At the r2SCANh level, rock-salt lithium chloride (space group No. 225) shows an E_f of -2.09 eV per atom. In the lab, it shows a formation enthalpy of -408.5 kJ/mol (compiled standard enthalpy).
At the r²SCAN level, rhombohedral Co6NbTa6 (space group No. 166) shows a Co–Co nearest-neighbor distance of 2.41 Å, a shortest Nb–Co distance of 2.52 Å, a Ta–Ta nearest-neighbor distance of 2.61 Å and a shortest Ta–Co distance of 2.67 Å.
According to r²SCAN, cubic NiMg (space group No. 221) has a Ni 3d PDOS per atom integrated over occupied states of 9.1 and a nickel 3d band centre (filled states only, Fermi level at zero) of -1.69 eV.
At the r2SCANh level, monoclinic Cd3I5 (space group No. 12) shows a theoretical smallest direct gap of 2.93 eV, a density ρ of 5.02 g/cc and a formation energy ΔEcp relative to the most competing phases of 11 meV/atom.
At the r²SCAN level, orthorhombic Al9Co3Y2 (space group No. 63) shows a bulk modulus of 120 GPa.
At the HSE06+SOC level, conduction-band electrons in orthorhombic CuLa2SbS5 (space group No. 46) shows a Seebeck coefficient (1e+18 cm⁻³ doping, 600 K) of -660 uV/K, a Seebeck coefficient (1e+19 cm⁻³ doping, 600 K) of -462 uV/K, a Seebeck coefficient (1e+20 cm⁻³ doping, 600 K) of -266 uV/K and a Seebeck coefficient (1e+21 cm⁻³ doping, 600 K) of -81 uV/K.
According to EV93, substitutional tin on the antimony site (Sn(Sb)) in monoclinic VSbO5 (space group No. 15) (1 in every 4 substituted) has a total spin moment per cell of 0.993 μ_B and a maximum local spin moment of 0.248 μ_B.
According to r²SCAN, amorphous 88SiO2-12SrO (mol%) (remark: a learned potential made the glass) has a ΔEf of -2.969 eV per atom.
According to r2SCAN with HSE06 band edges, substitutional fluorine on the oxygen site (F(O)) in tetragonal beryllium oxide (space group No. 136) has a (+1/-1) CTL above the VBM of 7.43 eV and a (+1/-1) CTL below the CBM of 1.70 eV.
According to HSE, orthorhombic AlPt2Sc3 (space group No. 71) (-3% biaxial strain in (001), no Poisson relaxation) has a lowest Γ-point phonon frequency excluding acoustic modes (imaginary reported as negative) of 58.78 cm^-1.
According to r²SCAN, Nb2WZn (space group P4/mmm) has an average volume per atom of 16.5 Å^3/atom.
At the HSE12s level, trigonal In2Ir2YMg (space group No. 164) shows a density of states within about 0.2 eV of the Fermi energy of 0.335 states/eV per atom.